First-principles data

Formula & Space group & measured & Functional & Remark & Daylight transmittance of a 10 nm film of the metal from dynamical mean-field theory [%] & Energy gap of the paramagnetic phase in the DMFT optical-response calculation [eV] & Conductivity spectral weight from 0 to 0.5 eV in DMFT, normalised to its band-theory value [%] & Absorption coefficient at a wavelength of 5000 nm from dynamical mean-field theory [per μm] & Reflectivity at 5000 nm (DMFT) [%] & Flat-surface solar absorptivity calculated by DMFT [%] \\
\hline
Fe$_{2}$CsAs$_{2}$ & I4/mmm, no. 139 & band gap 0 eV (a metal, no gap) & r2SCAN+DMFT at 600 K with no U on the anions and a fixed double counting & as a metal, which may be false & 49 & 0.0 & 74 & 14.9 & 63 & 60.1 \\